Ca2PtGa (No. 160)
functional: r2SCAN+rVV10
E above hull: 100 meV atom⁻¹
atomisation energy per atom: 4.12 eV per atom
N(E_F): 0.59 per eV per atom
band-structure Sommerfeld coefficient γ_band: 5.60 mJ/(mol K²)
crystallographic density D_x: 5.02 g/cc
formation energy per atom including spin-orbit coupling: -0.708 eV per atom

Ni2TiSn (No. 63)
functional: r2SCAN
E above hull: 114 meV atom⁻¹
atomisation energy per atom: 4.68 eV per atom
N(E_F): 0.52 per eV per atom
band-structure Sommerfeld coefficient γ_band: 4.92 mJ/(mol K²)
crystallographic density D_x: 8.24 g/cc
formation energy per atom including spin-orbit coupling: -0.369 eV per atom
measured: Ni2TiSn (Fm-3m): formation enthalpy -187 kJ/mol, or -0.485 eV/atom (298 K, direct reaction calorimetry); Ni2TiSn (AlCu2Mn type, Fm-3m): density 8.35 g/cm³ (powder, X-ray density); Ni2TiSn (Heusler, Fm-3m): Sommerfeld coefficient 6.88 mJ/(mol K²)

GdCo2In (Pmma)
functional: r2SCAN
E above hull: 38 meV atom⁻¹
atomisation energy per atom: 4.24 eV per atom
N(E_F): 0.60 per eV per atom
band-structure Sommerfeld coefficient γ_band: 5.64 mJ/(mol K²)
crystallographic density D_x: 8.79 g/cc

MnRhIrO6 (No. 163)
functional: r2SCAN+U
E above hull: 153 meV atom⁻¹
N(E_F): 0.34 per eV per atom
band-structure Sommerfeld coefficient γ_band: 7.11 mJ/(mol K²)
crystallographic density D_x: 7.76 g/cc
formation energy per atom including spin-orbit coupling: -1.189 eV per atom

Y3CSe (No. 15)
functional: r2SCAN
E above hull: 54 meV atom⁻¹
atomisation energy per atom: 5.58 eV per atom
N(E_F): 0.40 per eV per atom
band-structure Sommerfeld coefficient γ_band: 4.65 mJ/(mol K²)
crystallographic density D_x: 5.00 g/cc

YHfIr (Pnma)
functional: r2SCAN
E above hull: 0.0 meV atom⁻¹
atomisation energy per atom: 6.72 eV per atom
N(E_F): 0.79 per eV per atom
band-structure Sommerfeld coefficient γ_band: 5.61 mJ/(mol K²)
crystallographic density D_x: 11.54 g/cc
formation energy per atom including spin-orbit coupling: -0.856 eV per atom

Mg5AgIn6 (No. 71)
functional: r2SCAN
E above hull: 20 meV atom⁻¹
atomisation energy per atom: 2.27 eV per atom
N(E_F): 0.36 per eV per atom
band-structure Sommerfeld coefficient γ_band: 10.1 mJ/(mol K²)
crystallographic density D_x: 5.72 g/cc

Ag2Au5Ga (No. 55)
functional: r2SCAN
E above hull: 28 meV atom⁻¹
atomisation energy per atom: 3.29 eV per atom
N(E_F): 0.28 per eV per atom
band-structure Sommerfeld coefficient γ_band: 5.20 mJ/(mol K²)
crystallographic density D_x: 15.25 g/cc
formation energy per atom including spin-orbit coupling: -0.075 eV per atom

Ir5Pd (Cmmm)
functional: r2SCAN
E above hull: 91 meV atom⁻¹
atomisation energy per atom: 6.53 eV per atom
N(E_F): 1.09 per eV per atom
band-structure Sommerfeld coefficient γ_band: 15.48 mJ/(mol K²)
crystallographic density D_x: 20.65 g/cc
formation energy per atom including spin-orbit coupling: 0.081 eV per atom

Y4RuPt (C2/c)
functional: r2SCAN
E above hull: 21 meV atom⁻¹
atomisation energy per atom: 5.39 eV per atom
N(E_F): 0.97 per eV per atom
band-structure Sommerfeld coefficient γ_band: 13.68 mJ/(mol K²)
crystallographic density D_x: 7.04 g/cc
formation energy per atom including spin-orbit coupling: -0.638 eV per atom

WPt4 (No. 87)
functional: r2SCAN
E above hull: 0.0 meV atom⁻¹
atomisation energy per atom: 6.41 eV per atom
N(E_F): 0.82 per eV per atom
band-structure Sommerfeld coefficient γ_band: 9.60 mJ/(mol K²)
crystallographic density D_x: 21.04 g/cc
formation energy per atom including spin-orbit coupling: -0.254 eV per atom

Pt12CuSn3 (No. 123)
functional: r2SCAN
E above hull: 17 meV atom⁻¹
atomisation energy per atom: 5.43 eV per atom
N(E_F): 0.66 per eV per atom
band-structure Sommerfeld coefficient γ_band: 24.8 mJ/(mol K²)
crystallographic density D_x: 18.09 g/cc
formation energy per atom including spin-orbit coupling: -0.282 eV per atom